According to r²SCAN+rVV10, double perovskite ScBa₂SbO₆ (remark: without LO-TO splitting) has a maximum zone-center phonon frequency (no LO-TO splitting) of 758 cm^-1. According to r²SCAN+rVV10, Sr2AlAsO6 (Fm-3m) has a mass density of 5.82 g/cm3, a decomposition energy (negative if stable) of 86 meV/atom and a cohesive energy (E_coh) of 5.55 eV/atom. As measured, ThC2 (C2/c) has a work function of 3.5 eV (thermionic emission). According to r²SCAN+rVV10, monoclinic thorium dicarbide (1 1 1) has a vacuum work function of 3.08 eV. At the r²SCAN+rVV10 level, VZrP (1 0 2) (#62) shows a surface energy of 2.63 J m⁻². According to r²SCAN, AuRh₃Eu₂ (#166) has a net magnetic moment μ of 2.17 Bohr magnetons per atom. At the r²SCAN level, Be₂Ir₃OsRu₂ (#123) shows a cell volume per atom of 12.3 Å³ per atom. At the PBE level, CuAu-I-type NiMn (1 0 1) shows a vacuum work function of 4.90 eV. In experiments on unstrained Cu (Fm-3m), the volume is 11.50 Å³/atom (diffraction). At the PBE+D3 level, copper (ε_[111] = +3%, uniaxial) shows a cell volume per atom of 11.5 Å³ per atom. At the r²SCAN level, Mg2Ga2Al (Fdd2) shows a mass density of 3.76 g/cm3, a cohesive energy (E_coh) of 2.61 eV/atom and a DOS at EF of 0.273 per eV per atom. At the r²SCAN level, Au₂Rb₄Te (#139) shows a mass density of 4.86 g/cm3 and a cohesive energy (E_coh) of 2.40 eV/atom. At the PBE level, Cu2NF (P-4m2) shows an a-axis length of 2.941 Å and a lattice constant c of 5.603 Å. Experimentally, CsIO4 (Pnma) has a volume of 21.20 Å³/atom (diffraction). According to r²SCAN, caesium periodate (#88) has a cell volume per atom of 21.7 Å³ per atom. According to r²SCAN+rVV10, LiVN2 (Fdd2) has an E_f of -0.97 eV/atom. At the r²SCAN+U level, FeCuLiF₆ (#7) shows a cell volume per atom of 10.9 Å³ per atom. In experiments on Ba (Im-3m), the volume is 62.50 Å³/atom (5 K, diffraction). At the PET-OMAD-S (machine-learned potential) level, barium (#229) shows a cell volume per atom of 58.1 Å³ per atom. At the r²SCAN+rVV10 level, osmium digermanide (2 0 1̄) (#12) shows a surface energy of 1.48 J m⁻².